Simulation summary

EAM (force field) run on Fe₄Ag₅ (I4/mmm) finished: bulk modulus K = 124 GPa
r2SCAN meta-GGA run on Ta₃Ni₅Sb₅ (C2) finished: energy above the convex hull = 0.0 meV per atom, cohesive energy = 4.92 eV/atom, density = 9.46 g/cm^3, SOC-corrected formation energy = -0.312 eV/atom
HSE06 + spin-orbit coupling run on Ag₅VS₄F₂ (Amm2), valence-band holes finished: peak thermoelectric power factor per relaxation time at room temperature = 19 ×10¹⁰ W/(m K² s), peak thermoelectric power factor per relaxation time at 600 K = 39 ×10¹⁰ W/(m K² s), peak thermoelectric power factor per relaxation time at 900 K = 59 ×10¹⁰ W/(m K² s)
r2SCAN with HSE06 band edges run on Pb gate electrode on HfSiO₄ (remark: a learned potential made the glass; doubtful) finished: hole barrier height = 4.57 eV
r2SCAN+rVV10 run on Nb2CoAl4 (Cm), spins alternating (110) planes finished: DOS near E_F (about ±0.4 eV) = 0.368 states/eV per atom, max. atomic spin moment m_s = 1.579 μ_B
HSE06 hybrid DFT run on scheelite-type LuVO4 (I41/a) finished: calculated smallest direct band-gap energy E_g,dir = 4.18 eV, calculated band gap including spin-orbit coupling = 4.17 eV [experiment: LuVO4 (I41/amd): band gap 3.79 eV (normal-incidence reflectance maximum), band gap 3.8 eV (single crystal)]
r2SCAN+rVV10 run on C₁₅H₁₄N₃O₂Pd (P1̄) finished: energy above the convex hull = 258 meV per atom, cohesive energy = 5.00 eV/atom, density = 1.86 g/cm^3
HSE03 run on AgSn₂Te₃ (Immm), +2% uniaxial strain parallel to [010] finished: V/N = 29.4 Å^3/atom
r2SCAN meta-GGA run on Pd14GaSn (P4/mmm) finished: plasma frequency = 4.63 eV, rms band velocity at the Fermi level = 3.56 ×10⁵ m/s, ρλ = 9.65 ×10⁻¹⁶ Ω m², min. plasma freq. = 4.38 eV, maximum plasma energy ħω_p = 4.75 eV, ρλ along the most favorable axis = 9.43 ×10⁻¹⁶ Ω m²
r2SCAN+rVV10 run on Ba₁₂GaSi₃S₂₀ (Pm) finished: elastic stiffness C11 = 73.2 GPa, elastic stiffness C12 = 34.6 GPa, elastic stiffness C13 = 25.3 GPa, elastic stiffness C22 = 97.3 GPa, elastic stiffness C23 = 27.6 GPa, elastic stiffness C33 = 72.9 GPa
optB86b-vdW run on KBiS₂ (P3̄m1), (112̄0) facet, d_slab = 8.1 Å finished: surface electron affinity (EA) = 2.73 eV
DFT-LDA run on Sn2S3Se (Ima2), -2% biaxial strain in the (001) plane finished: E_strain = 5.836 meV per atom, average of the two in-plane principal stresses (tension taken as positive) = -2.071 GPa
r2SCAN meta-GGA run on BaSr₃Bi₄O₁₂ (P1) finished: energy above the convex hull = 6 meV per atom, cohesive energy = 4.52 eV/atom, density = 7.51 g/cm^3, SOC-corrected formation energy = -1.892 eV/atom
r2SCAN meta-GGA run on Sc₃Mo₂Ge₄ (Pnma) finished: V/N = 17.3 Å^3/atom
r2SCAN meta-GGA run on BaAg₂Au₂ (I4/mmm) finished: zz component of the Ba electric-field-gradient tensor in its principal axis system = 3.70 ×10²¹ V/m², barium electric field gradient (EFG) asymmetry parameter = 0.00, Ba quadrupolar coupling constant C_Q (absolute value) = 21.1 MHz, highest Ba NQR frequency = 10.6 MHz, zz component of the Ag electric-field-gradient tensor in its principal axis system = 4.15 ×10²¹ V/m², silver electric field gradient (EFG) asymmetry parameter = 0.00
r2SCAN meta-GGA run on Ru₂NbAl (P4/mmm) finished: imaginary dielectric function ε_2 (interband only) at 3 eV = 25, imaginary dielectric function ε_2 (interband only) at 5 eV = 15
RPBE run on Tl₁₃Sb₅O₂ (P1̄), (001) facet (remark: relaxed again to a c axis 13% longer than its try's) finished: DFT-RPBE adsorption energy E_ads of H = 0.63 eV, RPBE-calculated adsorption energy E_ads for OH = 0.47 eV, H adsorption energy minus OH adsorption energy (RPBE) = 0.16 eV
r2SCAN with HSE06 band edges run on alpha-NdB₃O₆, N_O, 8f (0.11, 0.11, 0.71) finished: no-phonon line energy for electron trapping by the defect in charge state 0 = 4.73 eV, relaxation energy for electron capture in charge state 0 = 1.40 eV, ⟨ħω⟩ (e⁻ capture, initial q = 0) = 96 meV, E_em (radiative e⁻ capture, initial charge 0) = 3.33 eV, photoluminescence linewidth at room temperature for recombination of a conduction-band electron with the defect in charge state 0 = 0.88 eV
r2SCAN meta-GGA run on MgPtAu₂ (I4̄m2) finished: Pt 5d partial density of states at the Fermi level per eV per Pt atom = 0.18, Au 5d partial density of states at the Fermi level per eV per Au atom = 0.056
r2SCAN+rVV10 run on cubic La₂O₃(110) with a RbCl(110) overlayer finished: ideal work of separation (W_sep) = 0.417 J/m², shortest film–substrate distance = 2.81 Å, potential step due to the interface dipole = 0.269 eV
r2SCAN+rVV10 run on C₁₀H₁₀Br₆N₂O₂U (P1̄) finished: average net Bader charge per N atom = -1.34 e, average net Bader charge per H atom = 0.22 e, average net Bader charge per U atom = 2.77 e, average net Bader charge per C atom = 0.21 e, average net Bader charge per O atom = -0.94 e, average net Bader charge per Br atom = -0.42 e
HSE06 hybrid DFT run on Mg₂HgS₃ (Fdd2) finished: calculated smallest direct band-gap energy E_g,dir = 2.78 eV
r2SCAN with HSE06 band edges run on VSi₂ on top of Si(001), with interfacial Ir (remark: this method failed its lab check) finished: electron barrier height = 0.69 eV, hole barrier height = 0.43 eV
r2SCAN+rVV10 run on HgC₃NH₄Cl₂ (P1̄) finished: high-frequency edge of the phonon DOS = 3166 cm-1, first moment of the normalized phonon density of states = 919 cm-1, T_D derived from the average phonon frequency = 1763 K, maximum phonon gap = 1404 cm-1, phonon zero-point energy E_ZP = 170.9 meV per atom, c_v at 298 K = 0.430 kJ/(kg K)